Q: What does r2SCAN give for VFeCoNi (Pmmm)?
A: The ω$_p$ is 4.03 eV, the rms electron group velocity at E$_F$ is 4.05 ×10⁵ m/s, the product of electrical resistivity ρ and carrier mean free path λ is 13.8 ×10⁻¹⁶ Ω m², the lowest plasma frequency ω$_p$ is 3.70 eV, the largest principal plasma frequency is 4.42 eV and the ρ$_{0λ}$ along the best axis is 10.8 ×10⁻¹⁶ Ω m².

Task: estimate the r2SCAN result for Ca2YNi9 (R-3m).
Answer: DOS at E$_F$ 0.63 per eV per atom

Task: estimate the PET-OMAD-S (machine-learned potential) result for Na4ZnSb2 (R-3m).
Answer: frequency of the lowest Γ-point optical mode (negative values denote imaginary frequencies) 16.81 cm^-1, directionally averaged lattice thermal conductivity κ$_L$ at 300 K 1.007 W/mK, lattice thermal conductivity perpendicular to the c axis at 300 K 1.149 W/mK, lattice thermal conductivity in the c direction at 300 K 0.723 W/mK and direction-averaged lattice contribution to the thermal conductivity at 300 K with every element isotopically pure 1.008 W/mK

Task: estimate the r2SCAN result for Sr$_2$Ag$_2$Al$_3$ (#12).
Answer: resistivity–mean free path product along the worst axis 26.9 ×10⁻¹⁶ Ω m²

Q: What does r2SCAN give for Ba$_2$Pd$_3$Ga (#63)?
A: The reflectivity at 450 nm is 43 %, the reflectivity at 550 nm is 50 %, the reflectivity at 633 nm is 47 % and the reflectivity at 650 nm is 48 %.

Q: What does r2SCAN give for Sr$_2$CuAg (#11) (remark: metallic, and in good metals electrons carry most of the heat)?
A: The B/G is 1.95, the longitudinal elastic wave velocity (v$_l$) is 3.24 km/s, the transverse speed of sound is 1.79 km/s, the mean sound speed is 1.99 km/s, the Debye temperature θ$_D$ is 191 K and the minimum lattice thermal conductivity κ$_{min}$ is 0.39 W/mK.

Q: What does r2SCAN give for InGaAs$_2$(110) with a Zr$_5$Si$_3$ overlayer?
A: The interfacial energy γ is -0.114 J m⁻².

Task: estimate the LDA result for barium fluoride (BaF$_2$) (#194) (under an applied pressure of 8 GPa).
Answer: atomic volume 14 Å³ per atom
As measured, BaF2 (Fm-3m) at ambient pressure has a volume of 19.86 Å³/atom (diffraction).

Q: What does HSE06+D3 give for Pb4Ga4GeS12 (P-421c)?
A: The formation energy from the elements is -0.7 eV atom⁻¹.

Q: What does r²SCAN+rVV10 give for CuS$_2$Br$_6$(100) surface (#2)?
A: The work function Φ is 5.9 eV.

Q: What does r²SCAN+rVV10 give for C$_4$H$_{18}$B$_{10}$N$_2$ (#15)?
A: The zz component of the N electric-field-gradient tensor in its principal axis system is -2.42 ×10²¹ V/m², the N-site field-gradient asymmetry parameter is 0.19, the modulus of the nitrogen nuclear quadrupole coupling e²Qq/h is 1.20 MHz and the highest-frequency N NQR line is 0.955 MHz.

Task: estimate the r²SCAN+U on a learned potential's paths result for Y vacancy migration in Y$_5$Mo$_2$O$_{12}$ (#5) (ion charge: 3, path: the easiest).
Answer: diffusion barrier 2.99 eV

Task: estimate the r²SCAN with HSE06 band edges result for an interstitial Li atom in rubidium hydrogen sulfate (RbHSO$_4$) (#7) (at the defect's most favorable μ limit) (remark: further charges may be stable).
Answer: formation energy in the +1 charge state with the Fermi level at the valence band maximum -1.54 eV and formation energy in the 0 charge state with the Fermi level at the valence band maximum 2.83 eV

Task: estimate the r2SCAN result for SrYIn (#129).
Answer: zz component of the Sr electric-field-gradient tensor in its principal axis system 0.41 ×10²¹ V/m², Sr-site field-gradient asymmetry parameter 0.00, modulus of the strontium nuclear quadrupole coupling e²Qq/h 3.02 MHz, highest-frequency Sr NQR line 0.503 MHz, zz component of the Y electric-field-gradient tensor in its principal axis system 2.81 ×10²¹ V/m² and Y-site field-gradient asymmetry parameter 0.00

Task: estimate the r²SCAN with HSE06 band edges result for an O-site vacancy in praseodymium indate perovskite (Wyckoff position 8d at (0.2, 0.56, 0.69)) (remark: further charges may be stable).
Answer: full width at half maximum of the emission band at 300 K for hole capture at charge +1 0.57 eV

Q: What does r2SCAN give for La6FeNiIn2 (I4mm)?
A: The zz component of the Fe electric-field-gradient tensor in its principal axis system is 2.37 ×10²¹ V/m², the Fe-site field-gradient asymmetry parameter is 0.00, the zz component of the Ni electric-field-gradient tensor in its principal axis system is -2.15 ×10²¹ V/m², the Ni-site field-gradient asymmetry parameter is 0.00, the modulus of the nickel nuclear quadrupole coupling e²Qq/h is 8.42 MHz and the highest-frequency Ni NQR line is 4.21 MHz.

Task: estimate the r2SCAN result for the (0001) facet of TmCo4B (P6/mmm, no. 191) (terminated by 3 Co, with TmB2 beneath).
Answer: work function Φ 4.5 eV

Q: What does r2SCAN give for the (102) surface of MoSi2 (Pnma) (ending in Si over 2 Si)?
A: The outward displacement of the outermost Si atoms relative to the slab centre is -0.42 Å.

Task: estimate the r2SCAN result for Sr2Ni4SbAs3 (P-4m2).
Answer: d$_{NN}$(Ni–As) 2.43 Å, d$_{NN}$(Ni–Sb) 2.50 Å and d$_{NN}$(Sr–Ni) 3.17 Å

Task: estimate the r2SCAN result for Ta$_5$Cu (#65).
Answer: unscreened Drude plasma energy 5.16 eV, lowest principal unscreened plasma frequency 4.61 eV, lowest plasmon energy 21.24 eV, localized surface plasmon resonance quality factor −ε$_1$/ε$_2$ at 633 nm 0.36, percentage of solar radiation absorbed by an opaque slab 35 % and VLT (10 nm film) 24 %

Task: estimate the r2SCAN result for AlSiO$_3$(OH) (#14) (evaluated at temperature T = 300 K).
Answer: v$_{median}$ of heat carriers along the axis of smallest κ 3.3 km/s and median phonon lifetime (heat-carrying modes, minimum-κ direction) 4.2 ps

Task: estimate the SCAN+rVV10 result for C2H6Mg (P21/c) (remark: doubtful: it includes the strain energy of another functional's geometry).
Answer: formation energy from the elements -0.1 eV atom⁻¹

Q: What does r²SCAN+rVV10 give for the orthorhombic Cd$_2$GeAs$_4$(100)/α-CaF$_2$(111) interface?
A: The ideal work of separation is 0.30 J m⁻², the shortest distance across the interface is 3.12 Å and the interface dipole is -0.04 eV.

Q: What does r2SCAN give for Sc$_2$HfZn$_6$ (#191)?
A: The elastic stiffness C11 is 209 GPa, the elastic stiffness C12 is 49.2 GPa, the elastic stiffness C13 is 59.1 GPa, the elastic stiffness C33 is 136 GPa and the elastic stiffness C44 is 65.7 GPa.

Q: What does rev-vdW-DF2 give for HfMoSn$_2$Se$_8$ (#12) ((010)-plane biaxial strain: -0.75%)?
A: The electronic DOS in a window of about ±0.4 eV centered on the Fermi energy is 0.497 states/eV per atom, the spin polarisation in the vicinity of the Fermi level is 7.22 %, the largest atomic spin magnetic moment is 0.400 μ_B, the strain energy per atom is 0.704 meV/atom and the average in-plane stress (tensile positive) is -0.586 GPa.

Q: What does r2SCAN give for Ruddlesden–Popper bilayer strontium ruthenate (#139)?
A: The modulus of rigidity (G) is 81 GPa and the Young's modulus E is 206 GPa.

Q: What does PBEsol give for a (001) slab of thulium (Tm) (approx. thickness 8 Å, La instead of the outermost Tm)?
A: The mean NN distance is 3.477 Å, the z$_{max}$ − z$_{min}$ of the atomic positions is 4.819 Å and the nearest-neighbor distance between a substituted site and the rest of the film is 3.477 Å.

Task: estimate the r²SCAN+rVV10 result for K$_2$PdAs$_2$Se$_6$ (#147).
Answer: average QTAIM atomic volume of K 21.5 Å3, average QTAIM atomic volume of Pd 15.6 Å3, average QTAIM atomic volume of As 20.8 Å3 and average QTAIM atomic volume of Se 32.2 Å3

Q: What does r²SCAN+U+rVV10 give for V$_6$O$_5$F$_{19}$ (#1)?
A: The ρ is 3.36 g/cm^3.

Q: What does r²SCAN+U give for Y2ZnMnO6 (P21/c)?
A: The E$_{hull}$ is 0.0 meV/atom and the ρ is 5.95 g/cm^3.

Task: estimate the r²SCAN + spin-orbit coupling result for Cs2RbHg2F7 (I4/mmm).
Answer: magnitude of the valence-band spin splitting 0.00 meV, spin-splitting coefficient α$_{VB}$ 0.00 eV Å, spin-orbit-induced spin splitting in the conduction band 0.00 meV and CB spin-splitting coefficient α 0.00 eV Å

Task: estimate the r²SCAN+rVV10 result for the hexagonal CdSe(11$\bar{2}$0)/cubic BeS(110) interface.
Answer: ideal work of separation 0.20 J m⁻², shortest distance across the interface 2.45 Å and interface dipole -0.39 eV